{"formula": "CaKSbCl₆", "sg": "P312", "xc": "r²SCAN shifted to the HSE06 gap + SOC", "refractive index at long wavelengths": 1.83, "electronic permittivity": 3.37, "refractive index at 589 nm": 1.90, "birefringence at long wavelengths": 0.030, "birefringence at 589 nm": 0.034, "Abbe number": 17}
{"formula": "ordered Ba₀.₅Sr₀.₅CuO₂", "sg": "P4/mmm", "xc": "r²SCAN+U", "density [g/cm³]": 6.11, "energy above competing phases [meV/atom]": 37}
{"formula": "Y₄Sb₃Se", "sg": "Cmmm", "xc": "r²SCAN+rVV10", "elastic constant (C11) [GPa]": 125, "elastic constant (C12) [GPa]": 19.5, "elastic constant (C13) [GPa]": 63.3, "elastic constant (C22) [GPa]": 169, "elastic constant (C23) [GPa]": 20.7, "elastic constant (C33) [GPa]": 124}
{"formula": "Na3CePu2S6", "sg": "C2/m", "xc": "r²SCAN", "electron effective mass [m_e]": 14.00}
{"formula": "RhCoFe₄", "sg": "C2/m", "xc": "r²SCAN", "mean Bader charge (Fe) [e]": 0.24, "mean Bader charge (Co) [e]": -0.18, "mean Bader charge (Rh) [e]": -0.77}
{"formula": "barium zirconium oxide", "sg": "R3̄", "xc": "r²SCAN", "volume [Å³/atom]": 16.4, "observed": "BaZrO3 (Pm-3m): volume = 14.73 Å³/atom (diffraction)"}
{"formula": "MoTlRbO₄", "sg": "P2₁/m", "xc": "r²SCAN", "computed least direct gap [eV]": 3.82, "computed band gap with spin-orbit coupling [eV]": 3.42}
{"formula": "(211)-oriented lanthanum stannate pyrochlore surface", "xc": "r²SCAN", "remark": "may be polar", "surface energy [J/m2]": 1.77}